Calculated properties

At the DFT-PBEsol level, LaScPd2In2 (P-3m1) shows a volume per atom of 21.5 Å³/atom. At the PET-MAD-S 1.6 (machine-learned potential) level, wurtzite indium antimonide (No. 186) shows a volume per atom of 35.0 Å³/atom. In the lab, InSb (F-43m) shows a volume of 33.98 Å³/atom (diffraction). According to DFT-r2SCAN, RbCdAs (P63/mmc) has a volume per atom of 32.3 Å³/atom. At the DFT-r2SCAN level, Na6ZnF12 (R-3) shows a volume per atom of 13.1 Å³/atom. According to DFT-r2SCAN, Al23B50 (P-1) has a volume per atom of 8.6 Å³/atom. According to DFT-r2SCAN, InGa3BP5 (R3m) has a volume per atom of 19.6 Å³/atom. At the DFT-r2SCAN level, Gd4Pt2N (No. 227) shows a volume per atom of 21.1 Å³/atom. According to DFT-PBEsol, SrTl2As2 (No. 166) has a volume per atom of 29.5 Å³/atom. At the r²SCAN+U level, SrFeF6 (No. 166) shows a volume per atom of 12.5 Å³/atom. According to DFT-PBEsol, LaCoSi (No. 129) has a volume per atom of 19.1 Å³/atom. According to DFT-r2SCAN, ordered Ba0.5Sr0.5Au (No. 38) has a volume per atom of 31.6 Å³/atom. At the DFT-r2SCAN level, ScHfTaO6 (No. 102) (+3% uniaxial strain along [100]) shows a volume per atom of 12.2 Å³/atom. At the rVV10 level, Zr2NbReS8 (No. 44) (-0.75% uniaxial strain along [001]) shows a volume per atom of 20.8 Å³/atom. At the DFT-PBEsol level, tellurium tetrachloride (No. 15) shows a volume per atom of 33.2 Å³/atom. When it is measured, the volume is 29.59 Å³/atom (173 K, diffraction). At the DFT-r2SCAN level, Ba2SrCdS4 (No. 65) shows a volume per atom of 29.2 Å³/atom. At the DFT-r2SCAN level, perovskite gadolinium scandate (-1% uniaxial strain along [001]) shows a volume per atom of 12.5 Å³/atom. Experimentally, unstrained GdScO3 (Pnma) has a volume of 12.47 Å³/atom (diffraction). At the vdW-DF3-opt1 level, NbAu (No. 67) shows a volume per atom of 17.4 Å³/atom. According to DFT-r2SCAN, ordered FeGa0.2Al0.8 (No. 123) (no spin) has a volume per atom of 11.5 Å³/atom. According to DFT-r2SCAN, Ba3ZnP2O (P4/mmm) (at 3 GPa) has a volume per atom of 29.2 Å³/atom. At the DFT-r2SCAN level, Ba2Co2Ge2N (No. 2) shows a volume per atom of 21.5 Å³/atom. At the DFT-r2SCAN level, BaSnS3 (No. 12) shows a volume per atom of 26.3 Å³/atom. At the DFT-HSE06 level, MoCo2Au2 (No. 164) shows a volume per atom of 15.3 Å³/atom. According to vdW-DF2, Zn2OS (No. 122) has a volume per atom of 17.1 Å³/atom. At the DFT-r2SCAN level, Zr2PtGe (No. 11) shows a volume per atom of 19.4 Å³/atom.